{"compound": "YGaAlN₃", "space_group": "Cm, monoclinic", "system": "-0.75% strain applied along the [001] axis", "method": "PET-MAD-S 1.6+D3(BJ) (machine-learned potential)", "E_strained − E_unstrained [meV per atom]": 0.417, "uniaxial normal stress (compression negative) [GPa]": -1.464}
{"compound": "Cd₂MgS₃", "space_group": "P3m1, trigonal", "method": "WC", "calculated lowest direct bandgap [eV]": 1.469}
{"compound": "Si₆GeSn₅", "space_group": "Cm, monoclinic", "system": "under +2.25% shear between [010] and [001]", "method": "PET-OMat-S (machine-learned potential)", "E_strained − E_unstrained [meV per atom]": 1.042, "shear stress [GPa]": 0.522}
{"compound": "baddeleyite-type NbON", "space_group": "P2₁/c, monoclinic", "method": "an optimally tuned hybrid (PBE-based)", "tuned short-range exact-exchange mixing parameter [%]": 11.7, "spread of the Wannier function used for tuning [Å²]": 2.03}
{"compound": "KAsO₂", "space_group": "Pbcm, orthorhombic", "method": "the Bethe-Salpeter equation (on r2SCAN's bands)", "E_b^BSE (lowest singlet exciton) [eV]": 1.601, "first bright exciton energy above S_1 [meV]": 0.000, "energy difference ΔE between the first non-dark singlet state and the lowest singlet state [meV]": 0.000, "total oscillator strength density of the lowest-lying bright exciton [per nm³]": 2.36, "first bright exciton's oscillator strength in its most strongly absorbed polarisation [per nm³]": 7.1, "singlet–triplet energy gap ΔE_ST [meV]": 595.1}
{"compound": "BiTeI", "space_group": "P-3m1, trigonal", "method": "r2SCAN+rVV10", "magnetic moment per atom [μB per atom]": 0.00}
{"compound": "GdCo₂B₆", "space_group": "Immm, orthorhombic", "method": "a learned potential, quasi-harmonic to first order, on a structure that the potential relaxed and DFT didn't", "average linear thermal expansion coefficient at 300 K (machine-learning potential) [ppm/°C]": 6.8, "mean α_L (ML potential, 300–1000 K) [ppm/°C]": 8.8, "thermodynamic Grüneisen parameter at 300 K computed with a machine-learned interatomic potential": 1.48, "MLIP-predicted isochoric thermal pressure coefficient at 300 K [MPa/K]": 4.56, "α_a(300 K) from a machine-learned interatomic potential [ppm/°C]": 9.4, "b-axis CTE at 300 K (ML potential) [ppm/°C]": 4.4}
{"compound": "zincblende InP", "space_group": "F-43m, cubic", "method": "PW91", "CBM effective mass [m_e]": 0.04, "observed": "electron mass 0.079 m_e (298 K, density-of-states)"}
{"compound": "Zn2STe", "space_group": "P-4m2", "system": "+3% biaxial strain in the (001) plane, other dimensions held", "method": "HSEsol", "calculated band gap [eV]": 1.74, "observed": "unstrained ZnS0.5Te0.5 (alloy): band gap 2.36 eV"}
{"compound": "SnGe₈Si", "space_group": "Cm, monoclinic", "method": "HSE06", "calculated smallest direct gap [eV]": 0.67}
{"compound": "4Hb-TaSe2", "space_group": "P63/mmc", "system": "sheet, 3 layers", "method": "PBE+D3(BJ)", "remark": "doubtful", "energy of cleavage [J/m2]": 0.66}
{"compound": "tetragonal CaSi₂", "method": "r2SCAN+rVV10", "theoretical density [g/cm³]": 2.62, "energy above the convex hull of competing phases [meV per atom]": 17, "atomisation energy per atom [eV/atom]": 4.38, "density of states at the Fermi level [per eV per atom]": 0.25, "observed": "density 2.58 g/cm³ (α-ThSi2 type, high-pressure high-temperature synthesised form, X-ray diffraction)"}
{"compound": "LaIrAs", "space_group": "I41md", "method": "r2SCAN", "theoretical density [g/cm³]": 10.15, "energy above the convex hull of competing phases [meV per atom]": 51, "atomisation energy per atom [eV/atom]": 5.80, "density of states at the Fermi level [per eV per atom]": 0.53}
{"compound": "CsCd₄As₃", "space_group": "P4/mmm, tetragonal", "system": "temperature: 300", "method": "r2SCAN", "lattice thermal conductivity anisotropy ratio κ_max/κ_min at 300 K (BTE, r2SCAN)": 2.91, "proportion of κ_L due to wave-like phonon tunnelling at 300 K (Boltzmann equation, r2SCAN) [%]": 12, "relative weight of four-phonon processes in the scattering of heat-conducting phonons at 300 K (r2SCAN Boltzmann transport) [%]": 20}
{"compound": "Hg₂SnF₆", "space_group": "I4/mmm, tetragonal", "method": "r2SCAN", "enthalpy of formation [eV/atom]": -1.84}
{"compound": "Zr₂VCN₂", "space_group": "P-3m1, trigonal", "method": "SevenNet-0 (machine-learned potential)", "atomic volume [Å³ per atom]": 11.4}
{"compound": "Y₂AsP", "space_group": "P4/mmm, tetragonal", "method": "HSE06", "calculated band gap [eV]": 0.00}
{"compound": "WAlGe", "space_group": "P3212", "method": "r2SCAN with spin-orbit coupling", "r2SCAN mean spin splitting at E_F [meV]": 101}
{"compound": "MgZnSSe", "space_group": "Pmm2, orthorhombic", "system": "under biaxial strain of +2.4% in the (010) plane, other dimensions fixed", "method": "PW91", "hole effective mass m_h* harmonically averaged over directions [m_e]": 0.416, "E_strained − E_unstrained [meV per atom]": 10.14, "average in-plane normal stress (+ tensile, − compressive) [GPa]": 2.710}
{"compound": "NaAl₃Ti₂O₉", "space_group": "P-3, trigonal", "method": "r2SCAN", "enthalpy of formation [eV/atom]": -3.15}
{"compound": "La₂Be₂O₅", "space_group": "C2/c, monoclinic", "method": "r2SCAN", "static relative permittivity": 36.8, "observed": "static permittivity 25"}
{"compound": "hauerite (MnS₂)", "method": "r2SCAN+rVV10", "atomic volume [Å³ per atom]": 18.2, "observed": "volume 18.76 Å³/atom (diffraction)"}
{"compound": "CoIr2Al3", "space_group": "P-3m1", "method": "PBEsol", "remark": "doubtful", "near-Fermi-level density of states (DOS, window half-width ≈ 0.4 eV) [states/eV per atom]": 0.338}
{"compound": "BiSbSeTe2", "space_group": "Pm", "method": "PET-OMAD-S+D3(BJ) (machine-learned potential)", "bulk modulus B [GPa]": 48}
{"compound": "FeMoF₆", "space_group": "I4/m, tetragonal", "method": "r2SCAN+U", "theoretical density [g/cm³]": 3.68, "energy above the convex hull of competing phases [meV per atom]": 18}
{"compound": "CsNiO₂", "space_group": "I-42d, tetragonal", "method": "r2SCAN+U", "theoretical density [g/cm³]": 5.27}
{"compound": "Li₂TlAs", "space_group": "R3m, rhombohedral", "method": "r2SCAN", "enthalpy of formation [eV/atom]": -0.48}
{"compound": "SnGe", "space_group": "F-43m, cubic", "system": "(001) in-plane biaxial strain of -1.6%", "method": "r2SCAN", "near-Fermi-level density of states (DOS, window half-width ≈ 0.2 eV) [states/eV per atom]": 0.013, "E_strained − E_unstrained [meV per atom]": 4.802, "average in-plane normal stress (+ tensile, − compressive) [GPa]": -1.633}
{"compound": "body-centered cubic Rb", "system": "(111) in-plane biaxial strain of +1.6%", "method": "MACE-MPA-0 (machine-learned potential)", "E_strained − E_unstrained [meV per atom]": 1.236, "average in-plane normal stress (+ tensile, − compressive) [GPa]": 0.146}
{"compound": "TiSn₂Se₆", "space_group": "C2/m, monoclinic", "method": "PBE+D3(BJ)", "unit-cell edge length a [Å]": 19.83, "lattice parameter b [Å]": 3.725, "cell length c [Å]": 5.831, "theoretical density [g/cm³]": 5.853, "mean nearest-neighbour distance [Å]": 2.637, "β (conventional cell) [degrees]": 90.71}
{"compound": "LaAlGe", "space_group": "I41md", "system": "+2.4% biaxial strain in the (001) plane", "method": "PBEsol", "remark": "doubtful", "directionally averaged bare plasma frequency [eV]": 1.641, "ω_p ∥ c [eV]": 1.486, "direction-averaged ρλ [10⁻¹⁶ Ω m²]": 79.94, "c-axis resistivity scaling figure of merit (ρ_0λ) [10⁻¹⁶ Ω m²]": 97.90}
{"compound": "Rb₂NaRhF₆", "space_group": "Fm-3m, cubic", "method": "vdW-DF-cx", "calculated band gap [eV]": 1.91}